DFT results

Mg3Cu8Ge (R3m)
functional: r²SCAN
permittivity at 633 nm (ε1): -13
permittivity at 633 nm (ε2): 20

PtGe/CdZnTe2(001) Schottky contact
functional: r²SCAN with HSE06 band edges
remark: this method failed a lab check: a barrier's change between two contacts on one III–V crystal; this method failed a lab check: a barrier's change between two nitrides or other such compounds on Si or Ge
electron barrier: 0.78 eV
hole barrier: 0.69 eV

Zr2Pd2GaSb (I-42d)
functional: r²SCAN
electron density of states mass: 1.1 m_e
effective density of conduction states at 300 K: 2.9e+19 per cm³
distance to the next conduction band: 0.00 eV
hole mass: 1.0 m_e
hole density of states mass: 3.6 m_e
effective density of valence states at 300 K: 1.7e+20 per cm³

AlPO4(0001) on an AcBr3(10-10) substrate
functional: r²SCAN+rVV10 with HSE06 band edges
valence offset (film less substrate): -1.88 eV
conduction offset (film less substrate): 1.04 eV

Hf5Fe4Pt (P4/mmm)
functional: r²SCAN
bulk modulus: 160 GPa

Sc8As3Te4S (R-3m)
functional: r²SCAN
electrons per atom (filled shells, Te 5s): 1.7
band centre from the Fermi level (filled shells, Te 5s): -12.39 eV
electrons per atom (filled shells, Te 5p): 4.7
band centre from the Fermi level (filled shells, Te 5p): -3.99 eV
electrons per atom (filled shells, S 3p): 4.8
band centre from the Fermi level (filled shells, S 3p): -5.54 eV

V2Ga5/SiGe(001) Schottky contact
functional: r²SCAN
interface energy: 0.94 J/m²

Ba4FeRuO8 (Cmmm)
functional: r²SCAN+U
computed band gap: 1.28 eV

HfRh2Fe (P4/mmm)
functional: HSE
remark: not the ground state; without LO-TO splitting
top optical phonon: 227 cm⁻¹

CsBi4Te6 (C2/m)
functional: r²SCANh
lattice constant a: 52.445 Å
lattice constant b: 4.414 Å
lattice constant c: 14.736 Å
cell angle β: 100.58 degrees
lab value: a = 51.92, b = 4.402, c = 14.512 Å (single crystal, 293 K, single-crystal X-ray diffraction, on the paper's own axes)

YNbNi2Sn2 (Pmn21)
functional: r²SCAN
electron density of states mass: 1.6 m_e
effective density of conduction states at 300 K: 5.2e+19 per cm³
distance to the next conduction band: 0.00 eV
hole mass: 1.2 m_e
hole density of states mass: 2.1 m_e
effective density of valence states at 300 K: 7.7e+19 per cm³

Ti2Ni4Pd5Zn (P4/mmm), neutral Ti vacancy, Ti-rich
functional: r²SCAN
defect formation energy: 3.74 eV